r²SCAN gives In2Pt3Sb [#63] a ⟨q_Bader⟩(Pt) of -0.84 e, a ⟨q_Bader⟩(In) of 0.88 e and a ⟨q_Bader⟩(Sb) of 0.75 e.
r²SCAN gives RhMg4 [#55] an ε_1 at 633 nm of -8.0 and an imaginary part of the dielectric constant at a wavelength of 633 nm of 15.
r²SCAN+rVV10 gives Re (10-10) on top of AgI (111)A, fit 3 a d_min (film–substrate) of 2.76 Å and an interface dipole barrier of -0.105 eV.
r²SCAN predicts that Pd2Sc7Te2 [#44] has a plasma frequency ω_p of 2.01 eV, a root-mean-square Fermi velocity of 2.04 ×10⁵ m/s, a λ × ρ_0 of 27.3 ×10⁻¹⁶ Ω m², a plasma frequency along the direction where it is lowest of 0.83 eV, a maximum plasma energy ħω_p of 3.20 eV and a figure of merit ρλ along the optimal transport axis of 11.3 ×10⁻¹⁶ Ω m².
In experiments on GeI2 (P-3m1), the band gap is 2.59 eV (optical measurement). HSE predicts that CdI2-type germanium diiodide has a calculated smallest direct band-gap energy E_g,dir of 2.62 eV, a calculated electronic band gap E_g with SOC included of 2.43 eV and a calculated minimum vertical band gap in the presence of SOC of 2.43 eV.
GGA-PBEsol predicts that ZnPd5As [#123] (constrained to the Pd5ZnP lattice) has a lowest optical phonon frequency at Γ (imaginary shown as negative) of 98.05 1/cm.
r²SCAN gives a (0001)-oriented Zr9N10 surface [#194] a surface formation energy of 0.3 J/m².
HISS gives Ga3InP4 [#160] (constrained to the InGa3As4 lattice) a calculated VBM–CBM gap of 1.6 eV.
r²SCAN gives Ca6SrBa10 [#12] a total magnetic moment per atom of 0.0 μB/atom.
r²SCAN+rVV10 predicts that KTlGeS3 [C2/m] has a VBM-referenced center of mass of the occupied Ge 4s partial DOS of -9.94 eV, a Ge 4p PDOS per atom integrated over occupied states of 2.2, a S 3p PDOS per atom integrated over occupied states of 4.7 and a VBM-referenced center of mass of the occupied S 3p partial DOS of -2.10 eV.
r²SCAN+rVV10 predicts that amorphous Al0.61P0.25Si0.14O1.82 (remark: a learned potential made the glass) has a mass density ρ_m of 2.725 g cm⁻³, a Young modulus of 96.230 GPa, a mean coordination of the cations of 4.248, an average bond distance of 1.705 Å and a per-atom formation energy of -2.950 eV/atom.
r²SCAN gives ZrLiRbS3 [#11] a [101] hole mass of 0.57 m0 and a b-axis hole effective mass of 1.5 m0.
r²SCAN predicts that Ir2Hf3Sc [#26] has a ρλ product along the least favorable axis of 28.6 ×10⁻¹⁶ Ω m².
r²SCAN predicts that a random alloy of Ti3.667V1.333Se4 [I4/m] has an average magnitude of the local Ti spin moment (atomic spheres) of 0.35 μB and an average magnitude of the local V spin moment (atomic spheres) of 1.48 μB.
r²SCAN+rVV10 with HSE06 band edges predicts that the Nb (110)/BaO-terminated cubic perovskite-type BaZrO3 (001) interface has an n-type barrier height of 0.63 eV.
r²SCAN+rVV10 predicts that WSi2 (001) on top of Ca3SnO (100) (remark: this method failed a lab check: work of separation) has a work of separation (WoS) of 1.53 J/m².
r²SCAN predicts that Pt5Zn2Ga [Pbam] has a PDOS(E_F) of platinum 5d orbitals per eV per atom of Pt of 0.47, a PDOS(E_F) of zinc 3d orbitals per eV per atom of Zn of 0.011, a PDOS(E_F) of gallium 4s orbitals per eV per atom of Ga of 0.035 and a PDOS(E_F) of gallium 4p orbitals per eV per atom of Ga of 0.27.
Measurements on Au on Si3N4 (amorphous) find a Schottky barrier for holes of 1.5 eV (film). r²SCAN+rVV10 with HSE06 band edges gives an Au (111) contact to trigonal Si3N4 (10-10) (remark: this method failed a lab check: a barrier's change between two metals on one substrate) an n-type barrier height of 4.81 eV and a p-type barrier height of 1.33 eV.
r²SCAN gives TaRhPd [Cmcm] a DOS(E_F) of 0.27 per eV per atom.
r²SCAN+rVV10 gives the Tl (0001)/Co2Si-type Ni2Si (100) interface an interfacial cleavage energy of 1.76 J/m², an effective work of adhesion min(W_sep, 2γ_metal) of 0.94 J/m², an equilibrium wetting angle θ_eq of 0 ° and a metal–substrate distance of 1.93 Å.
r²SCAN gives AlRuNiV [#216] an interband part of Im ε(ω) at a photon energy of 3 eV of 26 and an interband part of Im ε(ω) at a photon energy of 5 eV of 8.4.
r²SCAN predicts that La4As3O4 [Amm2] has an interband part of Im ε(ω) at a photon energy of 0.5 eV of 0.07, an interband part of Im ε(ω) at a photon energy of 0.75 eV of 0.27, an interband part of Im ε(ω) at a photon energy of 1 eV of 0.42, an interband part of Im ε(ω) at a photon energy of 1.25 eV of 6.2, an interband part of Im ε(ω) at a photon energy of 1.5 eV of 3.9 and an interband part of Im ε(ω) at a photon energy of 2 eV of 4.1.
r²SCAN predicts that Ga3Ni4MgY2 [#115] has a DOS(E_F) of 0.59 per eV per atom.
r²SCAN predicts that AgAu3Zn2 [Cmmm] has a color coordinate L* of 90, an a* (CIELAB colour) of 3, a b* coordinate in CIELAB colour space of 12 and a C* value in CIELAB color space of 12.